{"formula": "MgTe", "sg": "F-43m", "case": "-1% uniaxial strain along [110]", "xc": "PET-OMAD-S (machine-learned potential)", "volume [Å³ per atom]": 33.3, "experiment": "unstrained MgTe (P63mc): volume 32.42 Å³/atom (diffraction)"}
{"formula": "IrS2", "sg": "No. 62", "xc": "PET-OMATPES (a learned potential that was trained on r²SCAN), at its own relaxed structure and not DFT's", "volume [Å³ per atom]": 16.8, "experiment": "volume 16.54 Å³/atom (diffraction)"}
{"formula": "CuMnS4", "sg": "No. 14", "xc": "r2SCAN", "volume [Å³ per atom]": 17.1}
{"formula": "SrCa2In2As4", "sg": "No. 12", "xc": "r2SCAN", "volume [Å³ per atom]": 29.2}